Calculated properties

## Ce₂O₃ (P-3m1)
PBE0 results
calculated band gap: 3.68 eV
experiment: band gap 2.4 eV (optical measurement)

## YAg2In2 (I4/mmm)
revTPSS results
formation energy: -0.23 eV per atom

## orthorhombic SrZrO₃ (Pnma), neutral Zr vacancy defect (Vac_Zr), Zr-rich
DFT (r2SCAN) results
change of net moment: 0.0 μB

## BiNiIn₂O₆ (R3)
r2SCAN+U results
resistivity times mean free path along worst axis: 136 ×10⁻¹⁶ Ω m²
spin polarisation of current: 64 %

## Mg2GeO4 (Fd-3m), interstitial Mg
hybrid DFT (HSE06) results
remark: further charges may be stable
transition level above valence band (+2/0): 3.95 eV
transition level below conduction band (+2/0): 1.27 eV

## C₁₀H₁₀Br₄I₂N₂O₂U (P-1)
r2SCAN+rVV10 results
field gradient Vzz (N): 1.80 ×10²¹ V/m²
field gradient's asymmetry (N): 0.51
quadrupole coupling size (N): 0.890 MHz
highest NQR line (N): 0.781 MHz
field gradient Vzz (U): 64.7 ×10²¹ V/m²
field gradient's asymmetry (U): 0.03

## CaPd₂Sn (Pmmn)
DFT (r2SCAN) results
permittivity at 633 nm (ε1): -7.2
permittivity at 633 nm (ε2): 11

## TiTaFeRu (F-43m)
DFT (r2SCAN) results
absorption of a small sphere in water (400 to 700 nm): 8.9 μm²/μm³
absorption of a small sphere in water (700 to 1350 nm): 4.2 μm²/μm³

## Ta₂NbCo₆Ga₃ (Immm)
MACE-MPA-0 (machine-learned potential) results
formation energy: -0.34 eV per atom

## γ-Ge3N4 (Fd-3m)
r2SCAN+D3 results
formation energy: -0.13 eV per atom
experiment: Ge3N4 (phase not stated): formation enthalpy -65.3 kJ/mol (298 K)

## MoCoNi₃ (Cm)
DFT (r2SCAN) results
site moments (Mo): -0.12 μB
site moments (Co): 1.68 μB

## Ba2AgSbO6 (I4/m), electrons
HSE06+SOC results
Seebeck coefficient at 900 K (doping 1e+18 per cm³): -827 μV/K
Seebeck coefficient at 900 K (doping 1e+19 per cm³): -629 μV/K
Seebeck coefficient at 900 K (doping 1e+20 per cm³): -430 μV/K
Seebeck coefficient at 900 K (doping 1e+21 per cm³): -231 μV/K

## ZrZn₃ (P6₃/mmc), substitutional W impurity at the Zr site (W_Zr), 1 in 6
DFT (LDA) results
remark: doubtful: it includes the strain energy of another functional's geometry
substitution energy: 2.38 eV

## Nb₂PdS₆ (C2/m)
HSE06+SOC results
undoped Seebeck coefficient (best conducting, 300 K): -29 μV/K
undoped Seebeck coefficient (best conducting, 600 K): -10 μV/K
undoped Seebeck coefficient (best conducting, 900 K): -3 μV/K
undoped Seebeck coefficient (second, 300 K): 10 μV/K
undoped Seebeck coefficient (second, 600 K): 41 μV/K
undoped Seebeck coefficient (second, 900 K): 36 μV/K

## Na₃SiSe₄ (P2₁/c), Na vacancy defect (Vac_Na), site 4e at 0.43 0.61 0.48, in the growth that favours it most
r2SCAN+rVV10 with HSE06 band edges results
remark: further charges may be stable
formation energy with Fermi level at valence band top (charge 0): 0.89 eV
formation energy with Fermi level at valence band top (charge -1): 1.89 eV

## Ca₅Cr₃O₁₂ (Pnma)
r2SCAN+U results
volume: 13.8 Å³ per atom

## CeOF (P4/nmm)
r2SCAN+U results
effective density of valence states at 300 K: 9.7e+20 per cm³
distance to the next valence band of its spin: 0.01 eV

## Ti5Rh4Cu (P4/mmm)
DFT (r2SCAN) results
mean Bader charge (Ti): 1.41 e
mean Bader charge (Rh): -1.48 e
mean Bader charge (Cu): -1.16 e

## sigma-phase Ta₂Al, -0.5% uniaxial strain along [100]
DFT (r2SCAN) results
density of states within about 0.4 eV of the Fermi level: 0.573 states/eV per atom
energy relative to the unstrained cell: 0.395 meV/atom
uniaxial stress, positive in tension: -1.467 GPa

## SrO₂ (001) surface (I4/mmm), terminated by O over Sr, from the bulk band edges
hybrid DFT (HSE06) results
surface electron affinity: 1.21 eV

## BiInO₃ (C2/c)
DFT (r2SCAN) results
bulk modulus: 86 GPa

## Ba2MnPtO6 (P-3m1)
r2SCAN+U results
mean Bader charge (Ba): 1.65 e
mean Bader charge (Mn): 1.91 e
mean Bader charge (Pt): 1.44 e
mean Bader charge (O): -1.11 e

## hcp Au
BLYP results
volume: 19.6 Å³ per atom
experiment: volume 17.77 Å³/atom (diffraction)

## ordered CaHf₀.₅Ti₀.₅Sb₂ (P2/m)
hybrid DFT (HSE06) results
lowest optical phonon at the zone centre (negative if imaginary): 57.91 cm⁻¹

## Ba₂SrCaPt (P4/mmm)
DFT (r2SCAN) results
resistivity times mean free path along worst axis: 31.8 ×10⁻¹⁶ Ω m²

## DyTiO₃Cl (C2/m), at 600 K
DFT (r2SCAN) results
lattice thermal conductivity: 2.1 W/(m K)
isotopically pure lattice thermal conductivity: 2.2 W/(m K)
lattice thermal conductivity in 100 nm grains: 1.9 W/(m K)
lattice thermal diffusivity: 0.82 mm²/s
isochoric heat capacity: 2.61 MJ/(m³ K)
heat capacity weighted anharmonic linewidth percent of frequency: 6.4

## Tl₂AcS₈ (C2/m)
r2SCAN+rVV10 results
states at Fermi level with spin-orbit coupling: 0.24 per eV per atom

## Sr₃RuN₃ (Cmcm)
DFT (r2SCAN) results
elastic constant (C11): 152 GPa
elastic constant (C12): 48.3 GPa
elastic constant (C13): 38.9 GPa
elastic constant (C22): 144 GPa
elastic constant (C23): 33.8 GPa
elastic constant (C33): 174 GPa

## GeSiAs2 (Cm)
DFT (r2SCAN) results
electronic permittivity: 4.89

## In₂TeSe₂ (C2/m)
r2SCAN+SOC results
remark: The undoped crystal's own electrons and holes change the coefficient by 10 μV/K or more up to 10¹⁸ per cm³ at 600 K and up to 10¹⁹ at 900 K, and the second set's often at heavier doping and lower temperature too. Those values, of which some even have their sign reversed, hang on the gap, and on giving electrons and holes the same relaxation time. r2SCAN usually makes a gap too narrow. HSE06 gives these bands a gap of 0.91 eV
undoped Seebeck coefficient with scattering by density of states (600 K): -433 μV/K
undoped Seebeck coefficient with scattering by density of states (900 K): -228 μV/K

## ZrS₃ (P2₁/m), at 600 K
r2SCAN+rVV10 results
median free path (heat carriers): 29 nm
median speed (heat carriers): 2.9 km/s
median lifetime (heat carriers): 8.8 ps

## Hf₉In₂Ga (P4/mmm)
DFT (r2SCAN) results
interband ε2 (3 eV): 13
interband ε2 (5 eV): 8.5